{"formula": "C18H18INOS", "sg": "P-1", "xc": "r²SCAN+rVV10", "Vzz at the O nucleus [×10²¹ V/m²]": 16.6, "electric field gradient asymmetry η at the oxygen nucleus": 0.58, "magnitude of the O quadrupole coupling constant [MHz]": 10.3, "highest nuclear quadrupole resonance frequency of oxygen [MHz]": 2.92, "Vzz at the N nucleus [×10²¹ V/m²]": -5.40, "electric field gradient asymmetry η at the nitrogen nucleus": 0.19}
{"formula": "orthorhombic Bi2CuBa", "sg": "Cmcm", "xc": "r²SCAN+rVV10", "minimum Cu–Bi interatomic distance [Å]": 2.69, "minimum Ba–Bi interatomic distance [Å]": 3.63}
{"formula": "tetragonal Ga5CoTm", "sg": "P4/mmm", "case": "(112) facet, terminated by 2 Ga over TmCoGa", "xc": "DFT (r2SCAN)", "outward relaxation of surface Ga atoms relative to the slab center [Å]": 0.12}
{"formula": "orthorhombic VAlMgO4", "sg": "Imma", "xc": "DFT (r2SCAN)", "mean atomic spin moment of vanadium including its induced spin density [μB]": 1.88}
{"formula": "tetragonal In12MgCa3", "sg": "P4/mmm", "xc": "DFT (r2SCAN)", "real part of the dielectric function at 633 nm": -30, "imaginary part of the dielectric function at 633 nm": 16}
{"formula": "orthorhombic MnZrGe", "sg": "Pnma", "case": "(001) facet", "xc": "DFT (r2SCAN)", "surface energy γ [J m-2]": 2.02}
{"formula": "Sr2Mg2GeSi", "sg": "P4mm", "xc": "DFT (r2SCAN)", "elastic constant C11 [GPa]": 99.3, "elastic constant C12 [GPa]": 11.4, "elastic constant C13 [GPa]": 27.8, "elastic constant C33 [GPa]": 70.2, "elastic constant C44 [GPa]": 34.0, "elastic constant C66 [GPa]": 38.2}
{"formula": "cubic ZnPtRhHf", "sg": "F-43m", "xc": "DFT (r2SCAN)", "mean atoms-in-molecules (AIM) charge on Hf [e]": 1.84, "mean atoms-in-molecules (AIM) charge on Rh [e]": -0.85, "mean atoms-in-molecules (AIM) charge on Pt [e]": -1.39, "mean atoms-in-molecules (AIM) charge on Zn [e]": 0.40}
{"formula": "cubic GeTe", "sg": "Fm-3m", "observed": "volume 26.81 Å³/atom (diffraction)", "xc": "r²SCANh", "cell volume per atom [Å³/atom]": 26.5}
{"formula": "monoclinic Ag2SrGeSe2S2", "sg": "C2", "xc": "r²SCAN + spin-orbit coupling", "remark": "The undoped crystal's own electrons and holes change the coefficient by 10 μV/K or more up to 10¹⁸ per cm³ at 900 K, and the second set's often at heavier doping and lower temperature too. Those values hang on the gap, and on giving electrons and holes the same relaxation time. r2SCAN usually makes a gap too narrow. HSE06 gives these bands a gap of 1.09 eV", "Seebeck coefficient S of the undoped material at room temperature [uV/K]": -231, "Seebeck coefficient S of the undoped material at 600 K [uV/K]": -98, "Seebeck coefficient S of the undoped material at 900 K [uV/K]": -53}
{"formula": "BaNi3", "sg": "R-3m", "case": "+2% uniaxial strain along [0001]", "xc": "WC", "density of electronic states g(E) within roughly 0.2 eV on either side of the Fermi level [states/eV per atom]": 0.988, "mean magnitude of the group velocity on the Fermi surface [10⁵ m/s]": 2.648}
{"formula": "rhombohedral In3KCs2F12", "sg": "R-3m", "xc": "r²SCAN shifted to the HSE06 gap", "n(0)": 1.44, "high-frequency dielectric constant": 2.08, "real part of the complex refractive index at 589 nm": 1.45, "static electronic birefringence": 0.018, "refractive-index anisotropy at 589 nm": 0.020, "Abbe number (νd)": 77}
{"formula": "orthorhombic Sn4Mg4Ca3", "sg": "Immm", "xc": "DFT (r2SCAN)", "N(EF) including spin-orbit coupling [per eV per atom]": 0.14}
{"formula": "tetragonal NiMg8", "sg": "I4/mmm", "xc": "DFT (r2SCAN)", "energy width ΔE of the hyperbolic window [eV]": 0.00, "mean imaginary part of the interband dielectric function from 800 to 2500 nm": 54}
{"formula": "rock-salt AgBr", "sg": "Fm-3m", "observed": "static permittivity 13.1 (face centered cubic)", "xc": "HSE06+D3", "static dielectric constant": 11.4}
{"formula": "tetragonal PdHf4", "sg": "I4/mmm", "xc": "DFT-PBEsol", "cell volume per atom [Å³/atom]": 19.9}